compound & space group & theory & result & expt. \\
\hline
Fe2 O6 Sc1 Ti1 & No. 146 & r²SCAN+U & magnetisation 0.11 T & - \\
Cu6 Fe1 Pd5 & No. 71 & r2SCAN & magnetisation 0.31 T; spin polarisation at Fermi level -44 % & - \\
6H-perovskite Ba3FeIr2O9 & - & r²SCAN+U & magnetisation 0.46 T; spin polarisation at Fermi level -99 % & - \\
Cs2 Np2 Se5 & No. 64 & r²SCAN+rVV10 & magnetisation 0.25 T; spin polarisation at Fermi level 100 % & - \\
spinel CuTi2S4 & - & r2SCAN & magnetisation 0.071 T; spin polarisation at Fermi level 55 % & - \\
Ce4Sb3 & I-43d & r²SCAN+rVV10 & magnetisation 0.37 T; spin polarisation at Fermi level 71 % & - \\
Fe4 Zn5 & No. 139 & r2SCAN & magnetisation 1.07 T; spin polarisation at Fermi level -30 % & - \\
Cr13 Mo3 & No. 38 & r2SCAN & magnetisation 0.007 T; spin polarisation at Fermi level 2 % & - \\
FeNi2 & Cmcm & r2SCAN & magnetisation 1.51 T; spin polarisation at Fermi level -72 % & FeNi2 (alloy, Fm-3m): saturation moment per atom = 1.444 μB (2 K, SQUID) \\
Ba3LaNb2O9 & P-3m1 & r2SCAN & magnetisation 0.017 T; spin polarisation at Fermi level 7 % & - \\
Ga3 Hf1 Sc5 & No. 193 & r2SCAN & magnetisation 0.20 T; spin polarisation at Fermi level 49 % & - \\
Ca1 Cl6 Pu1 Rb1 & No. 163 & r²SCAN+U & magnetisation 0.19 T & - \\
Sc3ZnN & Cmcm & r2SCAN & magnetisation 0.11 T; spin polarisation at Fermi level -41 % & - \\
Sb2 Sc1 Y3 & No. 72 & r²SCAN+rVV10 & magnetisation 0.039 T; spin polarisation at Fermi level 20 % & - \\
B3 C2 La2 & No. 10 & r2SCAN & magnetisation 0.078 T; spin polarisation at Fermi level -15 % & - \\
double perovskite Ba2YReO6 & - & r2SCAN & magnetisation 0.16 T; spin polarisation at Fermi level 100 % & - \\
Au2 C1 Ir1 La8 & No. 2 & r2SCAN & magnetisation 0.029 T; spin polarisation at Fermi level 11 % & - \\
C14H16CuF6N8O6S2 & No. 2 & r²SCAN+rVV10 & magnetisation 0.021 T & - \\
Ca1 Co9 Mg2 & No. 166 & r2SCAN & magnetisation 1.06 T; spin polarisation at Fermi level -60 % & - \\
Ca12 N2 P5 & No. 12 & r²SCAN+rVV10 & magnetisation 0.069 T; spin polarisation at Fermi level 89 % & - \\
K2 Ni1 Np3 O12 & No. 2 & r²SCAN+U & magnetisation 0.11 T & - \\
Cu1 Gd2 O12 Se4 & No. 14 & r²SCAN+U & magnetisation 0.54 T & - \\
Ag1 Cl6 Na1 Pu1 & No. 163 & r²SCAN+U & magnetisation 0.19 T & - \\
Gd4 O11 U2 & No. 5 & r²SCAN+U & magnetisation 0.097 T & - \\